Computed values

We ran r²SCAN+U on KVP₂O₇ (#14) and found that its Bader partial charge averaged over K sites is 0.90 e, its Bader partial charge averaged over V sites is 2.08 e, its Bader partial charge averaged over P sites is 3.88 e and its Bader partial charge averaged over O sites is -1.54 e.
We ran RPBE on 2H-MoSe₂ (remark: it relaxed far from the starting structure; from a calculation that gave no moduli) and found that its C11 is 119 GPa, its C12 is 27.9 GPa, its C13 is 0.3 GPa, its C33 is 1.3 GPa, its C44 is 0.0 GPa and its C66 is 45.5 GPa. Experiment gives it a C11 of 191 GPa (single crystal, micro-Brillouin light scattering), a C12 of 49 GPa (single crystal, micro-Brillouin light scattering), a C33 of 54.9 GPa (femtosecond pump-probe), a C44 of 17.75 GPa (Raman spectroscopy) and a C66 of 71 GPa (single crystal, micro-Brillouin light scattering).
When Rb4Cu3Br10 (I4/mmm) is calculated with r²SCAN+U+rVV10, the saturation magnetic polarisation J_s is 0.010 T and the spin polarisation P(E_F) is -14 %.
We ran GFN1-xTB (tight binding) on TaNb2MoS8 (Pmm2) (-0.5% uniaxial strain along [100]) (remark: doubtful: this method may have relaxed the cell to another structure than the given one) and found that its average DOS within approximately ±0.4 eV of the Fermi level is 0.704 states/eV per atom and its uniaxial normal stress (compression negative) is -0.590 GPa.
When Fr2Na3Cl5 (Immm) is calculated with r²SCAN, the r2SCAN band gap without spin-orbit coupling is 4.86 eV.
We ran r²SCAN on YbRh6As4 (P-6m2) and found that its magnetization M is 0.0 μB/atom.
When MgGa₂GeN₄ (#121) is calculated with r²SCAN, the Ga NQCC (absolute value) is 5.26 MHz, the frequency of the uppermost Ga NQR line is 2.63 MHz, the V_zz(Ge) is -2.25 ×10²¹ V/m², the asymmetry parameter of the electric field gradient at Ge is 0.00, the Ge NQCC (absolute value) is 10.7 MHz and the frequency of the uppermost Ge NQR line is 1.78 MHz.
We ran r²SCAN on A-site-ordered perovskite BaLaCo₂O₆ and found that its Co magnetic moment is 1.98 μ_B.
We ran r²SCAN on ScPd₈Sb₂ (#12) and found that its L* is 78, its CIELAB red-green coordinate a* is 1, its b* value is 1 and its chroma C* is 1.
When TaV₂PtN (#123) is calculated with r²SCAN, the partial DOS of Ta 5d states at E_F per eV and Ta atom is 0.37, the partial DOS of V 3d states at E_F per eV and V atom is 0.50, the partial DOS of Pt 5d states at E_F per eV and Pt atom is 0.19 and the partial DOS of N 2p states at E_F per eV and N atom is 0.054.
We ran r²SCAN on tetragonal YOF (P4/nmm) and found that its average QTAIM atomic volume of Y is 12.3 Å3, its average QTAIM atomic volume of O is 13.9 Å3 and its average QTAIM atomic volume of F is 13.8 Å3.
When Dy5Ni2In4 (Pbam) is calculated with r²SCAN, the shear modulus of elasticity is 39.6 GPa, the modulus of elasticity is 101 GPa, the transverse contraction ratio is 0.27, the theoretical density is 9.11 g/cm^3, the bulk modulus is 72.8 GPa and the universal anisotropic index is 0.48.
When Zr5MnSb2 (I4/mcm) is calculated with r²SCAN, the average QTAIM atomic volume of Zr is 17.9 Å3, the average QTAIM atomic volume of Mn is 21.6 Å3 and the average QTAIM atomic volume of Sb is 30.6 Å3.
We ran HSE06 + SOC on holes in Ag3CuIn4Te8 (P-4) and found that its thermoelectric power (TEP) at 600 K with doping of 1e+18 per cubic centimetre is 541 uV/K, its thermoelectric power (TEP) at 600 K with doping of 1e+19 per cubic centimetre is 345 uV/K, its thermoelectric power (TEP) at 600 K with doping of 1e+20 per cubic centimetre is 162 uV/K and its thermoelectric power (TEP) at 600 K with doping of 1e+21 per cubic centimetre is 58 uV/K.
We ran r²SCAN on W₂Mo₅ (#12) and found that its average interband ε₂ between 800 and 2500 nm is 20.
We ran G0W0+BSE on Ba2HgO2Cl2 (C2/m) (on the lattice of Sr2HgO2Cl2) and found that its ground-state direct-exciton binding energy is 1.246 eV, its excitation energy of the lowest-lying bright excitonic state is 5.214 eV and its refractive index at 589 nm including excitonic effects is 2.039.
We ran r²SCAN on the (012) surface plane of TaW₂Co₂NiB₃ (#62) (no spin) and found that its surface energy σ is 3.8 J m-2.
When SrLuO₄ (#8) is calculated with MACE-MPA-0 (machine-learned potential), the polycrystalline shear modulus in the Voigt-Reuss-Hill approximation is 26.90 GPa, the Young's modulus E in the Hill approximation is 71.69 GPa, the Hill-averaged Poisson ratio is 0.333, the longitudinal sound speed in the polycrystalline material is 4.172 km s⁻¹, the S-wave velocity of the polycrystalline material is 2.089 km s⁻¹ and the θ_D from elastic constants is 285.0 K.
We ran r²SCAN on zinc blende MgS (remark: signs depend on the cell's orientation) and found that its second-order nonlinear coefficient d14 is 1.40 pm/V.
When La2Zn4SnGe3 (P-4m2) is calculated with GGA-PBEsol, the average DOS within approximately ±0.4 eV of the Fermi level is 0.424 states/eV per atom.
We ran r²SCAN on the Mössbauer hyperfine parameters of 99Ru in Mg₂RuRhAs₂ (#72) and found that its δ_IS (Ru, rel. to Ru metal) is -0.55 mm/s, its Ru quadrupole coupling constant is -0.26 mm/s, its V_zz(Ru) is -3.34 ×10²¹ V/m² and its asymmetry parameter of the electric field gradient at Ru is 0.12.
When Sc₂HfRh₅Si₂ (#127) is calculated with r²SCAN, the interband imaginary permittivity ε″ at 3 eV is 15 and the interband imaginary permittivity ε″ at 5 eV is 11.
We ran r²SCAN on Ta₄Rh₇Pt₉ (#123) and found that its shear modulus of elasticity is 119 GPa and its modulus of elasticity is 312 GPa.
When a two-dimensional crystal of tetragonal antiperovskite Li₂HOCl (5 layers) is calculated with rVV10, the cleaving energy is 1.8 J m-2.